r2SCAN run on La2IrRhP2O2 [P-4m2, tetragonal] finished: lattice parameter along the a axis = 4.016 Å, unit-cell parameter c = 8.631 Å
r2SCAN run on CdHg2ZnS4 [I-42m], Cu substituting for Zn, 1 in 4 finished: lattice parameter along the a axis = 5.736 Å, unit-cell parameter c = 11.61 Å, average distance from the dopant site to its 4 nearest neighbors = 2.284 Å, atomic volume change ΔΩ/Ω0 = -0.778 %
r2SCAN run on BaLaRu2Ge2 [P4mm], Ni substituting for Ru, 1 in 8 finished: lattice parameter along the a axis = 4.302 Å, unit-cell parameter c = 7.993 Å, average distance from the dopant site to its 4 nearest neighbors = 2.470 Å, atomic volume change ΔΩ/Ω0 = -0.827 %
r2SCAN run on RuIr3 [I4/mmm, tetragonal], Ir-site Fe (Fe_Ir) (site 2 of 2), 1 in 24 finished: lattice parameter along the a axis = 3.822 Å, unit-cell parameter c = 7.649 Å, average distance from the dopant site to its 12 nearest neighbors = 2.700 Å, atomic volume change ΔΩ/Ω0 = -0.317 %
r2SCAN run on Mn3Al2Si3 [P-1], P substituting for Si (next to 1 Al and 6 Mn), 1 in 12 (remark: doubtful) finished: lattice parameter along the a axis = 4.629 Å, b lattice parameter = 6.401 Å, unit-cell parameter c = 7.551 Å, average distance from the dopant site to its 7 nearest neighbors = 2.358 Å, atomic volume change ΔΩ/Ω0 = 0.501 %
r2SCAN run on AlBP2 [P-4m2, tetragonal], -1.5% uniaxial strain along [110] finished: lattice parameter along the a axis = 3.470 Å, unit-cell parameter c = 5.226 Å, ρ = 2.632 g/cm³, average nearest-neighbor distance ⟨dNN⟩ = 2.114 Å, minimum distance from Al to its nearest neighbors = 2.307 Å, maximum distance from Al to its first-shell neighbors = 2.307 Å
r2SCAN+rVV10 run on TaCl3 (tantalum(III) chloride) [C2/m, monoclinic] finished: lattice parameter along the a axis = 6.142 Å, b lattice parameter = 9.821 Å, unit-cell parameter c = 6.362 Å, β angle = 106.49 deg
r2SCAN run on InGaAl4As6 [Pm, monoclinic] finished: lattice parameter along the a axis = 7.044 Å, b lattice parameter = 4.062 Å, unit-cell parameter c = 9.946 Å
r2SCAN run on FeSi2 [P4/mmm] finished: lattice parameter along the a axis = 2.680 Å, unit-cell parameter c = 5.106 Å, ρ = 5.070 g/cm³, average nearest-neighbor distance ⟨dNN⟩ = 2.339 Å, mean nearest-neighbour (NN) distance of iron for a coordination number of 8 = 2.348 Å; vs experiment: a = 2.694 Å (α), density 4.99 g/cm³ (ferdisilicite (tetragonal))
r2SCAN run on Y2PTe [P63/mmc] finished: lattice parameter along the a axis = 4.115 Å, unit-cell parameter c = 14.19 Å, ρ = 5.371 g/cm³, average nearest-neighbor distance ⟨dNN⟩ = 2.888 Å, shortest interatomic distance d_min = 2.803 Å
r2SCAN+rVV10 run on Sb4SSeTe4 [R3m, rhombohedral] finished: lattice parameter along the a axis = 4.183 Å, unit-cell parameter c = 60.05 Å, ρ = 6.070 g/cm³, average nearest-neighbor distance ⟨dNN⟩ = 2.956 Å
r2SCAN run on KCdSbCl6 [P312, trigonal], -1% biaxial strain in the (0001) plane finished: lattice parameter along the a axis = 6.816 Å, unit-cell parameter c = 6.901 Å, ρ = 2.907 g/cm³, average nearest-neighbor distance ⟨dNN⟩ = 2.697 Å, minimum distance from Cl to its nearest neighbors = 2.637 Å, maximum distance from Cl to its first-shell neighbors = 2.668 Å
r2SCAN run on GaAl5P3Sb3 [Pmm2, orthorhombic] finished: lattice parameter along the a axis = 4.109 Å, b lattice parameter = 12.43 Å, unit-cell parameter c = 5.763 Å, ρ = 3.740 g/cm³, average nearest-neighbor distance ⟨dNN⟩ = 2.460 Å
HSE06+D3 run on Rb2Zn3(SeO3)4 [P2_1/c, monoclinic] finished: lattice parameter along the a axis = 14.054 Å, b lattice parameter = 7.001 Å, unit-cell parameter c = 14.536 Å, β angle = 94.24 deg
r2SCAN run on Mo6B3C [Amm2, orthorhombic] finished: lattice parameter along the a axis = 3.130 Å, b lattice parameter = 8.427 Å, unit-cell parameter c = 8.513 Å, ρ = 9.172 g/cm³, average nearest-neighbor distance ⟨dNN⟩ = 2.189 Å, maximum distance from C to its first-shell neighbors = 2.420 Å
r2SCAN run on Ta4VMoC4 [P-1, triclinic], Ta-site W (W_Ta) (site 2 of 2), 1 in 12 finished: lattice parameter along the a axis = 3.091 Å, b lattice parameter = 5.366 Å, unit-cell parameter c = 7.505 Å, atomic volume change ΔΩ/Ω0 = -0.598 %
r2SCAN run on NiGaSn [F-43m], Ge substituting for Ga, 1 in 8 finished: lattice parameter along the a axis = 5.919 Å, average distance from the dopant site to its 4 nearest neighbors = 2.546 Å, atomic volume change ΔΩ/Ω0 = 0.413 %
PBEsol run on RbEuAsS3 [P2_1/c, monoclinic], Rb-site Sr (Sr_Rb), 1 in 4 finished: lattice parameter along the a axis = 8.791 Å, b lattice parameter = 8.209 Å, unit-cell parameter c = 8.562 Å, average distance from the dopant site to its 12 nearest neighbors = 3.402 Å, atomic volume change ΔΩ/Ω0 = -2.412 %
HSE06 run on CaZrO3 (calcium zirconium trioxide) [P4/mbm, tetragonal] finished: lattice parameter along the a axis = 5.658 Å, unit-cell parameter c = 4.116 Å, ρ = 4.519 g/cm³, average nearest-neighbor distance ⟨dNN⟩ = 2.156 Å; vs experiment: CaZrO3 (perovskite type, Pnma): density 4.621 g/cm³ (X-ray cell volume)
PBE+D3 run on NiSO4·H2O [C2/c, monoclinic] (remark: D3 may have made this false) finished: lattice parameter along the a axis = 6.740 Å, b lattice parameter = 7.727 Å, unit-cell parameter c = 7.432 Å, β angle = 117.05 deg; vs experiment: a = 6.829, b = 7.605, c = 7.463 Å (monoclinic kieserite type (alpha), single crystal, 293 K, C2/c setting, single-crystal XRD, on the paper's own axes)
r2SCAN run on Zr6B2CS3 [C2/m, monoclinic] finished: lattice parameter along the a axis = 15.84 Å, b lattice parameter = 3.504 Å, unit-cell parameter c = 7.307 Å, ρ = 5.788 g/cm³, average nearest-neighbor distance ⟨dNN⟩ = 2.451 Å, conventional-cell β = 106.7 deg
r2SCAN run on KCu4S3 [P4/mmm, tetragonal] finished: lattice parameter along the a axis = 3.852 Å, unit-cell parameter c = 9.321 Å, ρ = 4.676 g/cm³, average nearest-neighbor distance ⟨dNN⟩ = 2.442 Å; vs experiment: a = 3.908, c = 9.28 Å (KCu4S3 type, single crystal, X-ray diffraction), density 4.565 g/cm³ (tetragonal, X-ray density)
r2SCAN run on TaPd6Al [P4/mmm, tetragonal] finished: lattice parameter along the a axis = 3.908 Å, unit-cell parameter c = 7.779 Å
r2SCAN run on NiSi (nickel monosilicide) [Pmmn, orthorhombic], Si-site Bi (Bi_Si), 1 in 16 finished: lattice parameter along the a axis = 3.181 Å, b lattice parameter = 3.183 Å, unit-cell parameter c = 4.702 Å, average distance from the dopant site to its 10 nearest neighbors = 2.660 Å, atomic volume change ΔΩ/Ω0 = 5.245 %